Simulation summary

SrCaZnPAs [Cmc21], Cd substituting for Zn, 1 in 6 by HSE06 → calculated widest gap near the Fermi level 1.484 eV, calculated gap between filled and empty levels 1.484 eV
Si2GeSn [P1], neutral Ge-on-Si antisite (next to 3 Ge and 1 Sn), 32-atom cell by HSE06 → calculated widest gap near the Fermi level 0.321 eV, calculated gap between filled and empty levels 0.321 eV
AuPO$_{4}$ [C2/c] by HSE06 (remark: doubtful) → calculated widest gap near the Fermi level 3.611 eV
Ca$_{5}$MnP$_{4}$ [Cm] by B1WC (remark: not the ground state) → calculated widest gap near the Fermi level 1.502 eV, calculated gap between filled and empty levels 1.502 eV, largest spin moment on one atom 4.236 μB
Cs$_{2}$SnCl$_{4}$Br$_{2}$ [I4/mmm], tellurium-on-chlorine substitution, 1 in 16 by r2SCAN → calculated widest gap near the Fermi level 0.814 eV, calculated gap between filled and empty levels 0.814 eV
CuAlSe$_{2}$ [P4$_{2}$/m], neutral aluminum-on-selenium antisite, 32-atom cell by r²SCAN+D3(BJ)-ATM → calculated widest gap near the Fermi level 0.481 eV, calculated gap between filled and empty levels 0.321 eV; vs experiment: undoped CuAlSe2 (I-42d): band gap = 2.6 eV
tetragonal Ag<sub>2</sub>BeGeS<sub>4</sub> [I-4, tetragonal], selenium-for-sulfur substitution, 5% Se by PBEsol → calculated widest gap near the Fermi level 1.291 eV, calculated gap between filled and empty levels 1.291 eV
AgSeF$_{5}$ [Cc], chlorine-on-fluorine substitution (site 5 of 5), 1 in 20 by HSE06 → calculated widest gap near the Fermi level 4.389 eV, calculated gap between filled and empty levels 4.389 eV
YSc$_{6}$N$_{7}$ [Immm], arsenic-on-nitrogen substitution (site 4 of 4), 1 in 14 by HSE06 → calculated widest gap near the Fermi level 0.444 eV, calculated gap between filled and empty levels 0.444 eV
Ga$_{6}$P$_{4}$AsSb [Pm], sulfur-on-arsenic substitution, 1 in 4 by HSE06 → calculated widest gap near the Fermi level 1.117 eV, calculated gap between filled and empty levels 0.000 eV
Ba$_{3}$ZrTi$_{2}$O$_{9}$ [Amm2], neutral native zirconium interstitial, 30-atom cell by DD-PBE0 → calculated widest gap near the Fermi level 3.004 eV, calculated gap between filled and empty levels 0.000 eV
double perovskite Ca$_{2}$CoTeO$_{6}$, neutral oxygen monovacancy (site 3 of 3), 40-atom cell by HSE12s → calculated widest gap near the Fermi level 3.236 eV, calculated gap between filled and empty levels 3.236 eV, net spin moment of the cell 12 μB, largest spin moment on one atom 2.756 μB
K2Li2HfSe4 [C2/m], neutral Li vacancy, 27-atom cell by LDA → calculated widest gap near the Fermi level 0.939 eV, calculated gap between filled and empty levels 0.000 eV
TlBr [P6$_{3}$/mmc], zinc-on-thallium substitution, 1 in 18 by HSE06+SOC → calculated widest gap near the Fermi level 1.415 eV, calculated gap between filled and empty levels 0.903 eV, net spin moment of the cell 0.990 μB, largest spin moment on one atom 0.183 μB, largest orbital moment on one atom, in size 0.005 μB; vs experiment: undoped TlBr (CsCl structure, Pm-3m): band gap = 2.66 eV (4.2 K, indirect, X6+ to R6-)
orthorhombic CsMnO4 [Pnma], Fe substituting for Mn, 1 in 4 by DD-PBE0 → calculated widest gap near the Fermi level 4.472 eV, calculated gap between filled and empty levels 4.472 eV, net spin moment of the cell 1 μB, largest spin moment on one atom 1.334 μB
GaAl$_{2}$As$_{3}$ [Pm], neutral aluminum-on-arsenic antisite (site 6 of 6), 24-atom cell by DD-RSH-CAM (remark: doubtful: the moment doesn't fit the electron count, so bands are partly filled on this k-mesh) → calculated widest gap near the Fermi level 0.300 eV, calculated gap between filled and empty levels 0.000 eV, net spin moment of the cell 0.750 μB, largest spin moment on one atom 0.090 μB
Sn2Pt2S5Se3 [Pm], neutral Se vacancy (site 2 of 3), 24-atom cell by B3PW91 → calculated widest gap near the Fermi level 0.961 eV, calculated gap between filled and empty levels 0.961 eV
MgCN$_{2}$ [R$\bar{3}$m] by LC-ωPBE → calculated widest gap near the Fermi level 10.44 eV, calculated gap between filled and empty levels 10.44 eV
CoI3 [C2/m] by DD-r²SCANH → calculated widest gap near the Fermi level 1.619 eV, calculated gap between filled and empty levels 1.619 eV
chalcopyrite MgSiAs2 [I-42d] by HSE06 → calculated widest gap near the Fermi level 1.805 eV, calculated gap between filled and empty levels 1.805 eV; vs experiment: band gap = 1.83 eV
WO3 [Pm-3m], Ga substituting for W, 1 in 8 by DD-RSH-CAM (remark: doubtful) → calculated widest gap near the Fermi level 0.647 eV, net spin moment of the cell 3 μB, largest spin moment on one atom 0.478 μB; vs experiment: undoped WO3 (phase not stated): band gap = 2.8 eV (orthorhombic)
stannite Cu2HgSiTe4 [I-42m], S substituting for Te, 1 in 16 by r²SCAN+rVV10 → calculated widest gap near the Fermi level 0.253 eV, calculated gap between filled and empty levels 0.253 eV
NaAgGa$_{2}$S$_{4}$ [I$\bar{4}$], neutral gallium monovacancy (site 1 of 2), 32-atom cell by r2SCAN → calculated widest gap near the Fermi level 1.804 eV, calculated gap between filled and empty levels 0.000 eV
ScNiNO [Pmmm], neutral scandium monovacancy, 32-atom cell by HSE06 (remark: doubtful: the run may have ended in a false, metastable or unconverged electronic or spin state) → calculated widest gap near the Fermi level 1.893 eV, calculated gap between filled and empty levels 0.000 eV, net spin moment of the cell 0.000 μB